According to r²SCAN+U+rVV10, CuH10As4O16 (P-1, no. 2) has an average volume per atom of 9.9 Å^3/atom.
At the r²SCAN+rVV10 level, TiFeSi (P-62m) shows an average volume per atom of 13.1 Å^3/atom. Measurements on TiFeSi (Ima2) find a volume of 13.23 Å³/atom (diffraction).
According to BEEF-vdW, SnBeSeTe (P6_3mc, no. 186) has an average volume per atom of 29.1 Å^3/atom.
According to r²SCAN, orthorhombic LaScO3 (Pnma, no. 62) has an average volume per atom of 13.3 Å^3/atom. In the lab, it shows a volume of 13.31 Å³/atom (diffraction).
At the r²SCAN level, Zr5CuZn4 intermetallic (P4/mmm, no. 123) shows an average volume per atom of 18.1 Å^3/atom.
According to r²SCAN+rVV10, rhenium palladium phosphide (RePdP2) (Pnma, no. 62) has an average volume per atom of 15.6 Å^3/atom.
At the r²SCAN level, ZrRhPtAu (Pmmm) shows an average volume per atom of 16.4 Å^3/atom.
At the r²SCAN+D3(BJ) level, Y2TaN3O (Immm, no. 71) shows an average volume per atom of 13.4 Å^3/atom.
At the HSE level, τ-MnAl (P4/mmm, no. 123) (-2.4% equibiaxial strain in (110)) (remark: doubtful) shows an average volume per atom of 14.7 Å^3/atom.
According to r²SCAN, Sc4In2O9 (P-3c1) has an average volume per atom of 12.1 Å^3/atom.
At the r²SCAN level, Ta4RuRh5 intermetallic (P-1, no. 2) shows an average volume per atom of 15.3 Å^3/atom.
At the r²SCAN+rVV10 level, rubidium yttrium mercury sulfide (RbYHgS3) (Cmcm, no. 63) shows an average volume per atom of 26.6 Å^3/atom.
According to r²SCAN, Mg4S2SeTe (P4/mmm) has an average volume per atom of 20.6 Å^3/atom.
According to vdW-DF3-opt1, GeBi2S2Te2 (R3m, no. 160) has an average volume per atom of 27.7 Å^3/atom.
At the r²SCAN level, Pb6CdSTe6 (R3m) (+1.5% biaxial strain in the (0001) plane) shows an average volume per atom of 33.0 Å^3/atom.
According to r²SCAN+rVV10, Li3PaTi2Te6 (C2/m) has an average volume per atom of 25.4 Å^3/atom.
At the DFT-LDA level, Fe2Mn (P-3m1) shows an average volume per atom of 10.3 Å^3/atom.
At the GGA-PBEsol level, Au2AgIn intermetallic (P4/mmm, no. 123) shows an average volume per atom of 17.9 Å^3/atom.
At the r²SCAN level, Ca2RhAgN (P4/mmm) shows an average volume per atom of 19.1 Å^3/atom.
According to GGA-PBEsol, bismuth scandium oxide (Bi2Sc2O) (P4/mmm, no. 123) (external pressure of 8 GPa) has an average volume per atom of 19.7 Å^3/atom.
According to r²SCAN, Cd6PdO8 (Fm-3m) has an average volume per atom of 13.5 Å^3/atom.
At the r²SCAN level, aluminum titanium nitride (AlTi35N40) (P4mm, no. 99) shows an average volume per atom of 10.1 Å^3/atom.
At the PET-OMat-S+D3(BJ) (machine-learned potential) level, mercury selenide (HgSe) (C2, no. 5) shows an average volume per atom of 25.9 Å^3/atom. In experiments on HgSe (F-43m), the volume is 28.07 Å³/atom (diffraction).
At the PET-OMAD-S (machine-learned potential) level, strontium aluminum telluride (SrAl2Te4) (P4/nbm, no. 125) shows an average volume per atom of 31.9 Å^3/atom.